Simulation summary

Calculations on cubic perovskite AgMgF3 (space group Pm-3m) with HSE06 hybrid DFT yield a computed band gap of 4.24 eV.
With r2SCAN+rVV10, we obtain for PbPaNS2 (space group P4/nmm) a computed band gap of 0.72 eV.
Calculations on CuGaP (space group Imm2) with r2SCAN+rVV10 yield a computed band gap of 0.00 eV.
Calculations on Fe4AsP3 (space group Pm) with HSE06 hybrid DFT yield a computed band gap of 0.00 eV.
Calculations on RuTeSe (space group P2_13) with r2SCAN meta-GGA yield a computed band gap of 0.56 eV.
With r2SCAN+rVV10, we obtain for Ag4PbMg13In2Te20 (space group I-4) a computed band gap of 0.57 eV.
Calculations on beta-iron selenide (space group P4/nmm) with r2SCAN0 yield a computed band gap of 2.41 eV.
Experimentally, PbBr2 (Pnma) has a band gap of 4.1 eV (8 K, two-photon excitation spectroscopy). Calculations on orthorhombic lead bromide with HSE06 hybrid DFT yield a computed band gap of 4.05 eV.
With DFT (PBEsol), we obtain for the (100) surface of KPbF2Br (space group Cmcm) (11.9 Å film) a computed band gap of 3.95 eV.
As measured, BaAg2SiS4 (tetragonal, I-42m) has a band gap of 2.2 eV. Calculations on BaAg2SiS4 (space group I222) with HSE06 hybrid DFT yield a computed band gap of 1.96 eV.
With MN12-SX, we obtain for calcite (calcium carbonate) (+2.25% (10-10) biaxial strain, out-of-plane dimension fixed) a computed band gap of 6.80 eV.
When Mg2Ge (CaF2 type, Fm-3m) is measured, the band gap is 0.57 eV (indirect, optical). Calculations on anticotunnite magnesium germanide with r2SCAN meta-GGA yield a computed band gap of 0.00 eV.
Experimentally, Na2Ga2GeS6 (Fdd2) has a band gap of 3.1 eV. Calculations on Na2Ga2GeS6 (space group Fdd2) (geometry optimized with r2SCAN) with r2SCAN0 yield a computed band gap of 4.85 eV.
Calculations on Sc3GaTe2 (space group C2/m) with HSE06 hybrid DFT yield a computed band gap of 0.00 eV.
Calculations on AcMgGa2 (space group Pnma) with r2SCAN meta-GGA yield a computed band gap of 0.00 eV.
Calculations on CePuRh2P2 (space group P-3m1) with HSE06 hybrid DFT yield a computed band gap of 0.00 eV.